According to MS1, TlAlPSb in Pmm2, orthorhombic has a calculated E_gap of 0.00 eV.
According to DFT (r2SCAN), PbLuF₅ in C2/c, monoclinic has a formation energy of -3.62 eV/atom.
According to r²SCAN+U, ScVO₃ in Ibca, orthorhombic has a cell volume per atom of 11.1 Å3/atom.
At the r²SCAN+rVV10 level, the (10-1) surface plane of TaNi₂Te₃ in P2₁/m, monoclinic (outermost layer 2 Te, subsurface Te) shows a work function φ of 4.68 eV.
According to r²SCAN+U, Ba2Ni2ClF7 in P21/m has an elastic tensor component C11 of 94.3 GPa, an elastic tensor component C12 of 46.4 GPa, an elastic tensor component C13 of 39.5 GPa, an elastic tensor component C22 of 129 GPa, an elastic tensor component C23 of 51.1 GPa and an elastic tensor component C33 of 120 GPa.
According to DFT (r2SCAN), Rh2Pd2Pt in Cmcm has a modulus of elasticity in shear of 89.6 GPa, a Young's modulus of 238 GPa, a Poisson ratio (ν) of 0.33, a ρ of 14 g/cc, a bulk modulus B of 233 GPa and a universal elastic anisotropy (A_U) of 0.27.
According to DFT-LDA, Mg₂SiGeSb₄ in I-4, tetragonal (remark: doubtful) has an electron effective mass of 0.06 m_0.
At the hybrid DFT (HSE06) level, a substitutional sulfur impurity at the oxygen site (S_{O}) in samarium iodate in P2₁/c, monoclinic (4e Wyckoff site, (x, y, z) = (0.36, 0.66, 0.05)) (remark: 4f levels left out) shows a (1+/0) CTL above the VBM of 2.26 eV and a (1+/0) CTL below the CBM of 2.74 eV.
According to DFT (r2SCAN), Cu2NiSi in P4/mmm has a Cu 3d electron count per atom (filled states) of 9.7, an E_F-referenced center of mass of the occupied Cu 3d partial DOS of -3.68 eV, a Ni 3d electron count per atom (filled states) of 8.9, an E_F-referenced center of mass of the occupied Ni 3d partial DOS of -2.13 eV, a Si 3p electron count per atom (filled states) of 3.2 and an E_F-referenced center of mass of the occupied Si 3p partial DOS of -4.81 eV.
According to DFT (r2SCAN), Zr₃Fe₂Ge₄ in C2/m, monoclinic has an electronic DOS at the Fermi energy of 0.37 per eV per atom.
At the r²SCAN+rVV10 level, Ba₃Hf₂S₇ in I4/mmm, tetragonal shows a hole effective mass in the ab plane of 1.6 m_0 and a m_h* along c of 0.73 m_0.
According to r²SCAN+rVV10, β-gallium dibromide has a K_0 of 13 GPa.
According to r²SCAN+U and HSE06, ScCrV2O6 in P1 (remark: signs depend on the cell's orientation) has a piezoelectric constant d21 of 0.4 pC/N, a piezoelectric constant d22 of -0.1 pC/N, a piezoelectric constant d23 of 0.1 pC/N, a piezoelectric constant d24 of 2.9 pC/N, a piezoelectric constant d25 of 1.9 pC/N and a piezoelectric constant d26 of 5.0 pC/N.
At the DFT (r2SCAN) level, LaZn9Ga3 in C2/m shows a lightness (L*) of 90, a CIE 1976 a* coordinate of 0.00, a CIELAB b* (+ yellow, − blue) of 2 and a CIELAB chroma C* of 2.
At the DFT (PBEsol) level, the (001) surface plane of Ta₂Pd in P4/nmm, tetragonal (slab thickness = 9.3 Å) shows a surface energy of 3.51 J/m^2.
According to r²SCAN+rVV10, CaZrBi in P4/nmm has a calculated E_gap of 0.00 eV.
At the DFT (r2SCAN) level, Rb₂NaRhH₆ in P-3m1, trigonal (remark: without LO-TO splitting) shows an ω_max(Γ) of 1826 cm-1.
According to DFT (PBEsol), TiNbSi in I4mm, tetragonal has an electrical resistivity at 300 K of 38.7 μΩ·cm.
At the DFT (r2SCAN) level, Na₅Ca₂Al(PO₄)₄ in Cc, monoclinic shows a main component V_zz of the EFG tensor at Al of -1.28 ×10²¹ V/m², a η_Q(Al) of 0.16, a size of the Al NMR quadrupolar coupling C_Q of 4.53 MHz and a highest ν_NQR(Al) of 1.35 MHz.
At the r²SCAN and r²SCAN+rVV10 level, Cd₃Zn₂TeSe₄ in Imm2, orthorhombic shows a largest component of the Pockels tensor of 4.07 pm/V, a largest EO figure of merit n³r of 74.0 pm/V and a largest n³r divided by the dielectric constant along the field of 7.25 pm/V.
At the r²SCAN with spin–orbit coupling level, Ag2MnF8 in C2/m shows an Ag orbital moment for magnetization along [1 0 0.05] of 0.006 μB, a Mn orbital moment for magnetization along [1 0 0.05] of -0.018 μB, an Ag orbital moment for magnetization along the b axis of 0.134 μB and a Mn orbital moment for magnetization along the b axis of -0.016 μB.
According to r²SCAN+SOC, Zr₃Nb₂MoN₆ in P-6m2, hexagonal has a density of electronic states g(E) within roughly 0.4 eV on either side of the Fermi level of 0.433 states/eV per atom.
In experiments on CaAl2Si2O8 (P21), the refractive index is 1.581 (svyatoslavite, at 589 nm, greatest principal value). In experiments on CaAl2Si2O8 (P-1), the size of the birefringence is 0.01334 (at 589 nm, universal stage). At the DFT (r2SCAN) level, CaAl2Si2O8 in P21 shows a high-frequency dielectric constant ε_∞ of 2.48, a lattice contribution to the static dielectric constant of 3.49, a refractive index n of 1.58, a Δn of 0.034, an optical reflectivity at photon energies below E_g of 0.050 and an electronic polarizability of 13.5 Å³ per formula unit.
According to r²SCAN with spin–orbit coupling, CaAuSb in P6₃mc, hexagonal (remark: The undoped crystal's own electrons and holes change the coefficient by 10 μV/K or more up to 10²⁰ per cm³ at 300 K, up to 10²⁰ at 600 K and up to 10²⁰ at 900 K, and the second set's often at heavier doping and lower temperature too. Those values, of which some even have their sign reversed, hang on the overlap, and on giving electrons and holes the same relaxation time. r2SCAN can close a real gap) has an intrinsic a-axis conductivity per unit relaxation time (σ_a/τ) at T = 300 K of 23 ×10¹⁸ per Ω m s, an intrinsic a-axis conductivity per unit relaxation time (σ_a/τ) at T = 600 K of 28 ×10¹⁸ per Ω m s, an intrinsic a-axis conductivity per unit relaxation time (σ_a/τ) at T = 900 K of 33 ×10¹⁸ per Ω m s, an intrinsic c-axis conductivity normalised by the relaxation time τ at 300 K of 2.6 ×10¹⁸ per Ω m s, an intrinsic c-axis conductivity normalised by the relaxation time τ at 600 K of 3.2 ×10¹⁸ per Ω m s and an intrinsic c-axis conductivity normalised by the relaxation time τ at 900 K of 4.5 ×10¹⁸ per Ω m s.